Computed values

crystal & space group & case & method & remark & result & observed \\
\hline
P & P42/mnm & - & r2SCAN+D3(BJ) & doubtful & mean atomic volume 18 Å^3/atom & P (Cmce): volume = 19.03 Å³/atom (293 K, diffraction) \\
SrFeN$_{3}$ & Cmcm & - & r²SCAN & - & T$_{N}$ 1200 K; mean-field ordering temperature 2220 K; asymptotic Curie temperature -629 K; bandwidth of spin-wave excitations 665 meV; speed of the fastest magnons 180 km/s; velocity of the slowest spin waves 32 km/s & - \\
AgNi$_{2}$GaF$_{8}$ & Cmmm & - & r2SCAN+U & - & hole effective mass along the b axis 1.4 m₀; hole mass parallel to the c-axis 8.0 m₀ & - \\
BiInTe3 & R3m & - & r2SCAN+D3(BJ) & - & formation energy per atom -0.3 eV atom⁻¹ & - \\
HfNbMn$_{4}$Al$_{2}$ & P4/mmm & - & r²SCAN & - & mean atomic volume 15 Å^3/atom & - \\
ScGeSbO$_{6}$ & P4$_{2}$nm & terbium substituting for scandium (Tb$_{Sc}$), in the growth environment that most promotes this defect & r2SCAN with HSE06 band edges & - & midgap formation energy 1.34 eV & - \\
amorphous Si$_{0.41}$B$_{0.29}$Ca$_{0.16}$Y$_{0.14}$O$_{x}$ & - & - & r2SCAN+rVV10 & a learned potential made the glass & mass per unit volume 2.847 g/cc; elastic modulus 68.013 GPa; average cation coordination 4.473; mean bond length ⟨d⟩ 1.890 Å; E$_{form}$ -3.053 eV atom⁻¹ & - \\
anti-ThCr2Si2-type Gd$_{2}$BiO$_{2}$ & - & - & r²SCAN & - & D(E) averaged from about 0.4 eV below to about 0.4 eV above E$_{F}$ 0.128 states/eV per atom; DOS spin polarization near E$_{F}$ -3.29 %; maximum spin magnetic moment on a single atom 6.914 μB & - \\
Ta$_{3}$Mo$_{5}$ & Amm2 & - & r²SCAN & - & resistivity ρ at 300 K 6 micro-ohm cm & - \\
Nb3Mo3AgAl & R3 & - & PET-MAD-S 1.6 (machine-learned potential) & - & bulk elastic modulus 163 GPa & - \\
Mg2Si5N8 & Cc & - & HSE06 & - & calculated band-gap energy 4.7 eV & - \\
ZnIn$_{2}$SnO$_{6}$ & R3 & temperature: 300 & HSE06 & - & κ$_{L}$ along c at 300 K (HSE06, phonon BTE) 5.90 W/m·K & - \\
Rb$_{3}$RhO$_{4}$ & I4/mmm & ε_[100] = -3%, uniaxial & revTPSS & - & calculated band-gap energy 0.0 eV & - \\
KTiI3 & P1 & - & r2SCAN+U+rVV10 shifted to the HSE06 gap & - & calculated energy difference ΔE (absorption onset minus band gap) 1.27 eV; direct-transition absorption onset at α = 10 × 10⁴ cm⁻¹ 4.19 eV; linear absorption coefficient (direct transitions, 589 nm) 0.00 per μm; maximum theoretical PV efficiency for a 0.5-micrometer-thick absorber (direct absorption only) 2.9 % & - \\
W$_{2}$RhAg & I4/mmm & - & HSE06 & - & D(E) averaged from about 0.2 eV below to about 0.2 eV above E$_{F}$ 0.644 states/eV per atom; mean magnitude of the group velocity on the Fermi surface 4.410 10⁵ m/s & - \\
RbAu(IO$_{3}$)$_{4}$ & C2 & - & r²SCAN & - & α$_{e}$ 7.84; dimensionless Fröhlich hole–phonon coupling constant 7.06; average longitudinal optical (LO) phonon energy 38 meV & - \\